As measured, AuNb3 (Pm-3n) has a volume of 17.56 Å³/atom (diffraction). We ran MS2 on A15 AuNb3 and found that its cell volume per atom is 17.5 Å³ per atom.
When B2 DyZn is calculated with r²SCAN, the enthalpy of formation is -0.39 eV per atom.
When Ba4Zr3TiO12 (space group P4/mmm) is calculated with r²SCAN, the ρ is 6.14 g/cm^3, the formation energy with respect to competing phases is 12 meV atom⁻¹ and the cohesive energy (E_coh) is 6.74 eV per atom.
When Cu2Ga3Sr (space group No. 191) is calculated with r²SCAN, the cell volume per atom is 17.5 Å³ per atom.
We ran HSE06 on the (100) surface of BaMgS2 (space group Pmmn) (12.5 Å film) and found that its theoretical band-gap energy is 3.54 eV.
When FeI4Li (space group No. 112) is calculated with r²SCAN+U+rVV10 shifted to the HSE06 gap, the zero-frequency electronic refractive index is 2.11, the electronic part of the relative permittivity (ε_el) is 4.47, the refractive index at a wavelength of 589 nm is 2.45, the zero-frequency electronic birefringence Δn(0) is 0.005, the birefringence (λ = 589 nm) is 0.017 and the direct optical absorption onset E_onset at 1 μm⁻¹ is 2.27 eV.
When YPd2Si (space group Pnma) is calculated with r²SCAN, the total magnetic moment per atom is 0.00 μB/atom.
When cadmium oxide (space group No. 223) is calculated with PET-OMAD-S (machine-learned potential), the G_VRH is 11.87 GPa, the VRH Young's modulus is 34.02 GPa, the elastic stiffness coefficient c11 is 115.3 GPa, the elastic stiffness coefficient c12 is 68.27 GPa, the elastic stiffness coefficient c44 is 7.23 GPa and the isotropic Poisson ratio (VRH) is 0.432.